DFT results

As measured, PdSn2 (I41/acd) has a band gap of 0 eV (a metal, no gap). Within r2SCAN, PdSn2 [Fm-3m, #225] is found to have a calculated band gap with spin-orbit coupling of 0.00 eV.

As5ITe7 [Cm, #8] was studied in HSE06 + spin-orbit coupling, where its undoped Seebeck coefficient with scattering by density of states (300 K) equals -830 μV/K, its undoped Seebeck coefficient with scattering by density of states (600 K) equals -439 μV/K and its undoped Seebeck coefficient with scattering by density of states (900 K) equals -307 μV/K.

GaK6P5 [Pmmn, #59] was studied in r2SCAN+rVV10, where its energy above hull equals 11 meV/atom, its cohesive energy equals 2.74 eV/atom and its density equals 2.22 g/cm³.

Ag2SrZn9 [R-3m, #166] was studied in r2SCAN, where its wavelength (dip in reflectance) equals 670 nm and its reflectance (dip in reflectance) equals 64 %.